r²SCAN run on AlPO4 [No. 136] finished: high-frequency dielectric constant ε_∞ (r2SCAN) = 1.91; vs experiment: AlPO4 (P3221): electronic permittivity 2.35 (along c, optical value quoted from Weber's handbook)
r²SCAN run on NiAuIn2 [No. 164], (0001) surface, terminated by a half layer of Au over In finished: workfunction = 3.76 eV
r2SCAN+U run on ZnCoF4 [C2/c] finished: magnitude of the Co quadrupole coupling constant = 65.3 MHz, highest NQR transition frequency for Co = 13.7 MHz
HSE06 run on La4Si2O7Se3 [No. 141], point defect Se_Si finished: (0/-2) defect level above the top of the valence band = 1.24 eV, (0/-2) defect level below the bottom of the conduction band = 2.09 eV, (-2/-4) defect level above the top of the valence band = 1.99 eV, (-2/-4) defect level below the bottom of the conduction band = 1.34 eV
r²SCAN run on D023 TiAl3, (114) surface, terminated by TiAl3 over TiAl3 finished: change in distance of the outermost Ti atoms from the slab midplane on relaxation = -0.11 Å
r²SCAN run on SrMgP2O7 [No. 14] finished: 46 component of the elastic stiffness tensor in Voigt notation = -9.7 GPa
r²SCAN run on WCoNi2 [No. 63] finished: average volume per atom = 11.6 A^3/atom
r2SCAN with HSE06 band edges run on HgCd2O3 [No. 166], point defect v_O, crystallographic site 3b, atomic coordinates (0, 0, 0.5) (remark: further charges may be stable) finished: (+2/+1) defect level above the top of the valence band = 1.24 eV, (+2/+1) defect level below the bottom of the conduction band = 0.07 eV, (+1/0) defect level above the top of the valence band = 1.30 eV, (+1/0) defect level below the bottom of the conduction band = 0.02 eV
r²SCAN run on CuGeAsTe [R3m] (remark: without LO-TO splitting) finished: highest-frequency Γ mode without LO–TO splitting = 246 cm-1
r²SCAN run on MnIr3 [No. 59] finished: d ln μ/d ln V of the magnetic moment μ = 1.22, bulk modulus = 278 GPa
r²SCAN run on δ-Pd2Al3 (remark: without LO-TO splitting) finished: highest-frequency Γ mode without LO–TO splitting = 343 cm-1
CHGNet 0.3.0 (machine-learned potential) run on SnS [No. 109] finished: average volume per atom = 24.8 A^3/atom; vs experiment: SnS (Pnma): volume 24.54 Å³/atom (diffraction)
r²SCAN run on TiVW2 [No. 225], (210) surface finished: surface energy = 2.86 J/m²
HSE06, on the structure from r2SCAN+U, of the electrons alone, at long wavelengths run on Ti7O13 [P-1] finished: optical refractive index = 2.541, double refraction = 0.508
r2SCAN+rVV10 run on Ba6N3ClF2 [P-3m1] finished: Bader volume averaged over Ba sites = 26.9 Å^3, Bader volume averaged over N sites = 20.5 Å^3, Bader volume averaged over Cl sites = 32.4 Å^3, Bader volume averaged over F sites = 16.5 Å^3
r²SCAN run on w-BAs, absolute temperature 600 K finished: lattice thermal conductivity κ_L in the a direction = 360 W/m-K, lattice thermal conductivity along [010] = 360 W/m-K, LTC along the c-axis = 290 W/m-K
r²SCAN run on TbIr2B2 [No. 70] finished: number of electrons in occupied 5d states per Tb atom = 1.9, occupied Tb 5d band center relative to the Fermi level = -3.46 eV, number of electrons in occupied 5d states per Ir atom = 7.8, occupied Ir 5d band center relative to the Fermi level = -4.22 eV, number of electrons in occupied 2p states per B atom = 2.5, occupied B 2p band center relative to the Fermi level = -4.66 eV
r²SCAN run on WNbC2 [No. 25] finished: lowest q = 0 optical phonon frequency ν_opt (minus sign if imaginary) = 172.3 cm-1
r2SCAN+rVV10 run on CaGa2O4 [No. 4] (remark: without LO-TO splitting) finished: highest-frequency Γ mode without LO–TO splitting = 789 cm-1
r2SCAN + spin-orbit coupling run on YAgMgTe3 [P21/m], holes (remark: The undoped crystal's own electrons and holes change the coefficient by 10 μV/K or more up to 10¹⁸ per cm³ at 600 K and up to 10¹⁹ at 900 K, and the second set's often at heavier doping and lower temperature too. Those values, of which some even have their sign reversed, hang on the gap, and on giving electrons and holes the same relaxation time. r2SCAN usually makes a gap too narrow. HSE06 gives these bands a gap of 0.89 eV) finished: peak relaxation-time-normalized power factor at room temperature = 4.1 ×10¹⁰ W/(m K² s), peak relaxation-time-normalized power factor at 600 K = 12 ×10¹⁰ W/(m K² s), peak relaxation-time-normalized power factor at 900 K = 20 ×10¹⁰ W/(m K² s)
r²SCAN run on Ca3B2N4 [No. 71] finished: CBM effective mass = 0.85 m_e
r2SCAN shifted to the HSE06 gap + spin-orbit coupling run on K9BiP4S16 [No. 18] finished: static index of refraction (electronic only) = 2.14, electronic dielectric constant = 4.59, n(589 nm) = 2.31, long-wavelength Δn = 0.087, birefringence value (Δn) at λ = 589 nm = 0.148, photon energy hν at the 1 per micron onset of direct absorption = 2.35 eV
r²SCAN run on Pd2AgSn2 [No. 164] finished: DOS at the Fermi level (SOC included) = 0.29 per eV per atom
r²SCAN run on LaTiAsO2 [No. 63] finished: La rms displacement from equilibrium along a, ⟨u_a²⟩^(1/2), at 298 K = 0.063 Å, root-mean-square displacement of lanthanum atoms along b at 298 K = 0.063 Å, rms thermal displacement of La atoms parallel to c at 298 K = 0.070 Å, Ti rms displacement from equilibrium along a, ⟨u_a²⟩^(1/2), at 298 K = 0.098 Å, root-mean-square displacement of titanium atoms along b at 298 K = 0.060 Å, rms thermal displacement of Ti atoms parallel to c at 298 K = 0.078 Å
PBEsol run on CoNi3 [No. 139] finished: lowest q = 0 optical phonon frequency ν_opt (minus sign if imaginary) = 217.4 cm-1
r²SCAN run on Mn2Rh5ZnB2 [No. 127] finished: B_0 = 207 GPa
r²SCAN run on La2Ir3In5 [No. 36] finished: Ir–In nearest-neighbor distance = 2.75 Å, La–Ir nearest-neighbor distance = 2.79 Å
PET-MAD, harmonic, on a structure that the potential relaxed and DFT didn't run on CuSnP [No. 164] finished: MLIP-predicted lowest ω_opt(Γ) (< 0 if imaginary) = 6 cm-1, ω_max(Γ) (MLIP, no LO-TO splitting) = 338 cm-1, minimum phonon frequency over cell-doubling q-points with a machine-learned interatomic potential (negative values denote imaginary frequencies) = 3 cm-1, largest imaginary phonon frequency from a machine-learning potential (given as negative, 0 if none) = 0 cm-1, maximum phonon frequency (machine-learning potential) = 339 cm-1, mean phonon frequency ⟨ω⟩ (MLIP) = 151 cm-1
r²SCAN run on YMgIn [No. 194] finished: average QTAIM charge of Y = 1.42 e, average QTAIM charge of Mg = 1.33 e, average QTAIM charge of In = -2.75 e
HSE06 run on Ca3Si2O7 [P21/c], (10-1) surface, ending in O over O, Ca and SiO, from the bulk band edges finished: surface ionization potential = 7.56 eV
MS2 run on TaPt7 [No. 225] (remark: doubtful: it includes the strain energy of another functional's geometry) finished: ΔH_f = -0.32 eV/atom
r²SCAN run on CaZn2Si2 [P4/nmm] finished: average volume per atom = 17.9 A^3/atom